Calculations on La3Ir2Si2 [No. 63] with r2SCAN yield a worst-axis ρ_0λ of 45.2 ×10⁻¹⁶ Ω m². With r²SCAN+rVV10, we obtain for germanium monosulfide [No. 11] a V/N of 21 Å³ per atom. As measured, GeS (Pnma) has a volume of 20.48 Å³/atom (diffraction). Calculations on Cu3Au-type TiPt3 with optB88-vdW yield a min. optical phonon freq. at Γ (imag. as negative) of 92.91 cm⁻¹. Calculations on amorphous Al73Mg27 oxide with r²SCAN+rVV10 (remark: a learned potential made the glass) yield an isochoric specific heat capacity from harmonic phonons at 100 K of 0.244 J/g·K, an isochoric specific heat capacity from harmonic phonons at 150 K of 0.425 J/g·K, an isochoric specific heat capacity from harmonic phonons at 200 K of 0.583 J/g·K, an isochoric specific heat capacity from harmonic phonons at 250 K of 0.711 J/g·K, an isochoric specific heat capacity from harmonic phonons at 300 K of 0.811 J/g·K and an isochoric specific heat capacity from harmonic phonons at 400 K of 0.949 J/g·K. With r²SCAN+U, we obtain for MnGeF6 [No. 14] a shear modulus of 25.6 GPa, an E of 57.3 GPa, a ν of 0.12, a mass per unit volume of 3.81 g/cm^3, a bulk modulus of 23.9 GPa and an elastic anisotropy index Aᵁ of 3.4. With r2SCAN, we obtain for GaAl3N3As [Pm] (-0.8% uniaxial strain along [100]) a lattice parameter a of 5.326 angstrom, a b of 3.326 angstrom, a unit-cell parameter c of 5.908 angstrom, a mass per unit volume of 4.246 g/cm^3, a mean nearest-neighbour distance of 1.959 angstrom and a minimum distance from N to its nearest neighbors of 1.856 angstrom. With r2SCAN, we obtain for molybdenum dioxide [No. 62] a bulk modulus B of 216 GPa. Calculations on PdCuAuIn [No. 47] with r2SCAN yield a bulk modulus B of 142 GPa. With PBEsol, we obtain for Rb2SrCd2S4 [No. 12] (-1% biaxial strain in the (001) plane) a min. optical phonon freq. at Γ (imag. as negative) of 47.63 cm⁻¹, a mean clamped-ion dielectric constant of 4.607 and a mean long-wavelength refractive index of 2.147. With r2SCAN, we obtain for La6Pt4Bi [No. 63] an electronic density of states at the Fermi level N(E_F) of 0.59 per eV per atom. Calculations on Sc3AsTe3 [No. 176] with HSE06 yield a calculated band gap of 0.0 eV. With r²SCAN+rVV10, we obtain for indium sulfide [No. 55] an E_above_hull of 73 meV/atom, a cohesive energy of 3.60 eV/atom and a mass per unit volume of 4.53 g/cm^3. In experiments on In2S3 (I41/amd), the cohesive energy is 3.45 eV per atom (heats of formation). In experiments on In2S3 (β, I41/amd), the density is 4.61 g/cm³. With DD-RSH-CAM, we obtain for N substituting for O (NO) in indium gallium zinc oxide [No. 160] (site 3a at 0 0 0.1) a PL band width W(300 K) for hole capture by the -1 state of 0.66 eV. With HSE06+SOC, we obtain for the Ga0.5In0.5As/InAs heterojunction, coherently strained to (001)-oriented Ga0.5In0.5As a CBO (second layer relative to the first layer) of -0.198 eV, a VBO (first layer relative to the second layer) of -0.166 eV, a calculated band gap E_g of the first layer of 0.681 eV and a calculated band gap E_g of the second layer of 0.317 eV. With PBEsol, we obtain for ZnIn4P4Se [No. 160] a min. optical phonon freq. at Γ (imag. as negative) of 35.98 cm⁻¹. With r2SCAN, we obtain for Cd on In's site next to a vacancy of P in zinc-blende InP [F-43m] an E(2+/0) - E_VBM of 0.19 eV.